Calculated properties

compound; symmetry; system; method; remark; highest Γ-point phonon frequency [cm⁻¹]; experiment
zincblende GaN; -; -; MS2; without LO-TO splitting; 550; highest zone-centre phonon 552 cm⁻¹
AgW2; Fmmm; -; EAM (force field); without LO-TO splitting; 200; -
AgCo2Hf; P4/mmm; -; PET-OMat-S (machine-learned potential); without LO-TO splitting; 233; -
Co3ScB2; P6/mmm; -; GGA-PBEsol; without LO-TO splitting; 690; -
AlB2; P6/mmm; -; GGA-PBEsol; without LO-TO splitting; 986; highest zone-centre phonon 980 cm⁻¹ (hexagonal AlB2-type, Raman scattering)
Tl3AsSe3; R3m; at 1.5 GPa; HSE06 hybrid DFT; without LO-TO splitting; 252; -
CaKRbH4; I4mm; -; HSE06 hybrid DFT; without LO-TO splitting; 1195; -
Zn12Sm; I4/mmm; -; r2SCAN meta-GGA; without LO-TO splitting; 260; -
ZrLa2MgO6; R3; -; r2SCAN meta-GGA; "doubtful; without LO-TO splitting"; 704; -
Mg2Ni3Y3N2; R-3m; -; PET-OMat-S (machine-learned potential); without LO-TO splitting; 544; -
ZrW2O8; P-3m1; -; r2SCAN+rVV10; without LO-TO splitting; 1048; ZrW2O8 (P213): highest zone-centre phonon 1030 cm⁻¹ (powder, 298 K, Raman)
CrSc2N3; I4/mmm; -; r2SCAN meta-GGA; "not the ground state; without LO-TO splitting"; 641; -
SiF4; I-43m; at 2 GPa; PET-MAD-S 1.6+D3(BJ) (machine-learned potential); without LO-TO splitting; 966; -
super-Cmcm InSb; -; +1.2% uniaxial strain along [100]; GGA-PBEsol; without LO-TO splitting; 134; unstrained InSb (F-43m): highest zone-centre phonon 179.5 cm⁻¹ (300 K, THz-TDS and far-FTIR reflectivity)
SnAgSeF; P4/nmm; -; r2SCAN meta-GGA; "has imaginary modes; without LO-TO splitting"; 242; -
rocksalt TaC; Fm-3m; -0.5% biaxial strain in the (110) plane; GGA-PBEsol; without LO-TO splitting; 579; -
SnCuRhTi; F-43m; -; r2SCAN meta-GGA; without LO-TO splitting; 210; -
Ga2SeS2; I41md; -; r2SCAN+rVV10; without LO-TO splitting; 402; -
β-VO5S; -; -; r2SCAN+rVV10; without LO-TO splitting; 1212; -
SnSi3Ge6; Cm; -; HSE06 hybrid DFT; without LO-TO splitting; 406; -
CaSrPBr; R3m; -; r2SCAN meta-GGA; without LO-TO splitting; 256; -
Mo5B2P; I4/mcm; -; r2SCAN meta-GGA; without LO-TO splitting; 605; -
chalcopyrite-type CuPN2; -; -2.4% uniaxial strain along [001]; GGA-PBEsol; without LO-TO splitting; 991; -
CdPb4STe4; R3m; +3.6% shear strain between [11-20] and [1-100]; HSE06 hybrid DFT; without LO-TO splitting; 196; -
VO2(R); -; +2% uniaxial strain along [110]; PET-OMat-S (machine-learned potential); without LO-TO splitting; 756; unstrained VO2 (low-temperature phase, P21/c): highest zone-centre phonon 710 cm⁻¹ (infrared-active, E perpendicular to a_m, infrared spectroscopy)
V2HfS4Se2; P-3m1; -; rVV10; without LO-TO splitting; 340; -
L10 CuPd; P4/mmm; -; PET-OMAD-S (machine-learned potential); without LO-TO splitting; 220; -
CaBa2SeO6; Fm-3m; -; r2SCAN meta-GGA; without LO-TO splitting; 721; -
VCo4NiS8; R3m; -; r2SCAN+U; without LO-TO splitting; 444; -
MoCr3Nb2; R-3m; -; GGA-PBEsol; without LO-TO splitting; 402; -
SmCuO2; R-3m; -; r2SCAN meta-GGA; without LO-TO splitting; 673; -
BiBaBSe4; C2/m; -; r2SCAN+rVV10; "has imaginary modes; without LO-TO splitting"; 799; -